First-principles data

Task: estimate the r2SCAN+U result for Na2MgMn4Cl13 [C2/m].
Answer: ΔHf -1.70 eV atom⁻¹

Q: What does r2SCAN meta-GGA give for Cu1 F6 Fe1 K2 [Fm-3m]?
A: The ΔHf is -2.56 eV atom⁻¹.

Q: What does GGA-PBE give for B4 Nd1 [P4/mbm]?
A: The ΔHf is -0.56 eV atom⁻¹.
Measurements on B4 Nd1 (P4/mbm) find a formation enthalpy of -266 kJ/mol (at 298 K).

Q: What does GGA-PBEsol give for Ni1 Pd1 Sc2 [Fm-3m]?
A: The ΔHf is -0.68 eV atom⁻¹.

Q: What does GGA-PBE give for Tm3NiGe5 [R32]?
A: The ΔHf is -0.58 eV atom⁻¹.

Task: estimate the r2SCAN meta-GGA result for Ni1 Pt1 Si1 [Pnma].
Answer: ΔHf -0.62 eV atom⁻¹

Q: What does r2SCAN+rVV10 give for SrLaI4 [C2/c]?
A: The ΔHf is -1.80 eV atom⁻¹.

Q: What does r2SCAN+U give for Ca4 Mn3 O7 [R3]?
A: The ΔHf is -2.70 eV atom⁻¹.

Task: estimate the r2SCAN meta-GGA result for CdPo [P42/mnm].
Answer: ΔHf -0.32 eV atom⁻¹

Task: estimate the r2SCAN+U result for Sm2MgCoO6 [P21/c].
Answer: ΔHf -2.87 eV atom⁻¹

Q: What does r2SCAN+rVV10 give for Ag1 Gd3 O6 [P-1]?
A: The ΔHf is -2.92 eV atom⁻¹.

Q: What does r2SCAN meta-GGA give for Fe2CuAl5 [Pnnm]?
A: The ΔHf is -0.10 eV atom⁻¹.

Task: estimate the r2SCAN meta-GGA result for Ce1 Fe1 N1 P1 [P4/nmm].
Answer: ΔHf -1.21 eV atom⁻¹

Task: estimate the r2SCAN+rVV10 result for Li4UO5 [I4/m].
Answer: ΔHf -2.73 eV atom⁻¹
In the lab, Li4UO5 (I4/m) shows a formation enthalpy of -2639.4 kJ/mol (298.15 K, solution calorimetry).

Q: What does GGA-PBEsol give for In1 Lu3 P1 [Pm-3m]?
A: The ΔHf is -0.67 eV atom⁻¹.

Task: estimate the GGA-PBEsol result for C2 Nb1 Si1 [P-4m2].
Answer: ΔHf 0.24 eV atom⁻¹

Task: estimate the HSE06 hybrid DFT result for Mg1 O7 S2 [Cm].
Answer: ΔHf -1.67 eV atom⁻¹

Task: estimate the HSEsol result for Br5 Cs2 Lu1 [Pnma].
Answer: ΔHf -2.06 eV atom⁻¹

Task: estimate the r2SCAN+rVV10 result for O2 Si1 [R-3m].
Answer: ΔHf -3.01 eV atom⁻¹
Experiment gives O2 Si1 (alpha quartz, P3121) a formation enthalpy of -910.94 kJ/mol.

Q: What does r2SCAN meta-GGA give for Ti3NiSi3 [C2/m]?
A: The ΔHf is -0.80 eV atom⁻¹.

Task: estimate the GGA-PBE result for Hf2 K1 Lu1 O6 [P2_1/m].
Answer: ΔHf -3.15 eV atom⁻¹

Q: What does r2SCAN+rVV10 give for Na3 O4 P1 [Pmn2_1]?
A: The ΔHf is -2.38 eV atom⁻¹.
Experimentally, Na3 O4 P1 (tetragonal, P-421c) has a formation enthalpy of -1917 kJ/mol (298 K).

Task: estimate the r2SCAN meta-GGA result for CuAlI4 [I-4].
Answer: ΔHf -0.61 eV atom⁻¹

Task: estimate the GGA-PBE result for β-AgI [P63mc].
Answer: ΔHf -0.37 eV atom⁻¹
Experiment gives it a formation enthalpy of -14.91 kcal/mol (iodargyrite, 298 K).

Task: estimate the GGA-PBE result for As2 K2 Pt1 [Cmcm].
Answer: ΔHf -0.51 eV atom⁻¹

Task: estimate the r2SCAN meta-GGA result for beta-Mg2P2O7 [C2/m].
Answer: ΔHf -2.77 eV atom⁻¹

Task: estimate the r2SCAN+rVV10 result for C2 Ca1 Li1 N1 [Cm].
Answer: ΔHf -0.54 eV atom⁻¹

Q: What does r2SCAN meta-GGA give for Hf3NiSi3 [C2/m]?
A: The ΔHf is -0.89 eV atom⁻¹.

Task: estimate the r2SCAN+rVV10 result for O2 Rb1 Sb1 [C2/c].
Answer: ΔHf -1.67 eV atom⁻¹

Task: estimate the PW91 result for F3 Li1 Mn1 [P2_13] (remark: not the ground state; doubtful: it includes the strain energy of another functional's geometry).
Answer: ΔHf -2.54 eV atom⁻¹

Q: What does r2SCAN meta-GGA give for Ag1 Ga2 Li1 [Fm-3m]?
A: The ΔHf is -0.13 eV atom⁻¹.

Task: estimate the GGA-PBEsol result for Al2 Nb1 Ru3 [P-3m1].
Answer: ΔHf -0.63 eV atom⁻¹